Within DFT (r2SCAN), Na<sub>5</sub>AmO<sub>6</sub> (C2/m, monoclinic) is found to have a highest lattice vibrational frequency of 672 cm-1, a highest LO phonon frequency at Γ of 672 cm-1, a mean vibrational frequency of 297 cm-1, a Debye temperature from the mean phonon frequency of 570 K, a largest gap in the vibrational density of states (VDOS) of 37 cm-1 and a ZPVE of 55.3 meV/atom. Within DFT (r2SCAN), ScF3 (Pm-3m) is found to have a bulk modulus B<sub>0</sub> of 99 GPa. Experimentally, it has a bulk modulus of 61 GPa (290 K, neutron powder diffraction). amorphous 78SiO<sub>2</sub>–18.9Al<sub>2</sub>O<sub>3</sub>–3Sc<sub>2</sub>O<sub>3</sub> (mol%) was studied in a learned potential, where its density equals 2.414 g/cm^3, its number density of atoms equals 71.047 atoms/nm³ and its average coordination number of the cations equals 4.135. La<sub>2</sub>YRh<sub>4</sub>As<sub>3</sub> (P-4m2, tetragonal) was studied in DFT (r2SCAN) (remark: metallic, and in good metals electrons carry most of the heat), where its B/G equals 3.52, its v<sub>l</sub> equals 4.48 km/s, its shear-wave speed c<sub>s</sub> equals 2.03 km/s, its average acoustic velocity equals 2.29 km/s, its Θ<sub>D</sub> equals 253 K and its minimum phonon thermal conductivity equals 0.65 W/m-K. NiRhF<sub>6</sub> (P312, trigonal) was studied in r²SCAN+U, where its net spin moment equals 0.38 μ_B/atom. Y<sub>2</sub>InSbO<sub>7</sub> (Imma, orthorhombic) was studied in DFT (r2SCAN), where its position of the strongest Raman peak equals 493 cm-1, its strongest Raman peak area as % of total spectral area equals 27, its Raman efficiency of the strongest peak equals 110 ×10⁻⁹ per cm per sr, its Raman scattering efficiency dS/dΩ summed over all modes equals 400 ×10⁻⁹ per cm per sr and its orientationally averaged clamped-ion permittivity equals 4.02. Within DFT (r2SCAN), NaSr<sub>2</sub>TeO<sub>6</sub> (P2<sub>1</sub>/c, monoclinic) is found to have a D(E<sub>F</sub>) of 0.36 per eV per atom. Cs<sub>2</sub>KCu<sub>2</sub>Cl<sub>6</sub> (C2/m, monoclinic) was studied in r²SCAN+U+rVV10, where its Cl 3p PDOS per atom integrated over occupied states equals 5.7 and its chlorine 3p band centre (filled states only, Fermi level at zero) equals -2.58 eV. Within DFT (r2SCAN), YAu2Al (P63/mmc) is found to have a minimum gold–aluminum bond distance d<sub>min</sub> of 2.71 Å and a minimum yttrium–gold bond distance d<sub>min</sub> of 3.01 Å. Within r²SCAN+rVV10, potassium hexachlorotantalate(V) (KTaCl<sub>6</sub>) (C2/c, monoclinic) is found to have a cell volume per atom of 25.9 Å³/atom. potassium hydroxide (KOH) (P2<sub>1</sub>/c, monoclinic) was studied in DFT (r2SCAN) (remark: without LO-TO splitting), where its highest optical phonon frequency at Γ equals 3580 cm-1. Ni<sub>i</sub> migration in zircon-type ZrSiO<sub>4</sub> (I4<sub>1</sub>/amd, tetragonal) (charge state 0) was studied in DFT (r2SCAN), where its migration energy along [0 0 1] equals 0.04 eV and its upper bound on the 3D migration barrier equals 2.24 eV. Within hybrid DFT (HSE06), scheelite-type CaMoO4 (I41/a) (+2% uniaxial strain along [001]) is found to have a theoretical E<sub>g</sub>^dir of 4.902 eV. Measurements on unstrained CaMoO4 (I41/a) find a band gap of 4.76 eV (single crystal, optical absorption edge). the P-3m1 Ni<sub>2</sub>In<sub>3</sub>(10-10)/C2/c CaAl<sub>4</sub>O<sub>7</sub>(100) interface was studied in r²SCAN+rVV10 (remark: this method failed a lab check: work of separation), where its work of separation W<sub>sep</sub> equals 0.94 J/m². C<sub>4</sub>H<sub>16</sub>In<sub>2</sub>N<sub>2</sub>Sb<sub>2</sub>Se<sub>7</sub> (C2/c, monoclinic) was studied in r²SCAN+rVV10, where its cell volume per atom equals 15.5 Å³/atom. When it is measured, the volume is 15.86 Å³/atom (296 K, diffraction). ScGaN2 (P2/m) (-2.4% biaxial strain in the (100) plane) was studied in DFT (r2SCAN) (remark: without LO-TO splitting), where its highest optical phonon frequency at Γ equals 734 cm-1.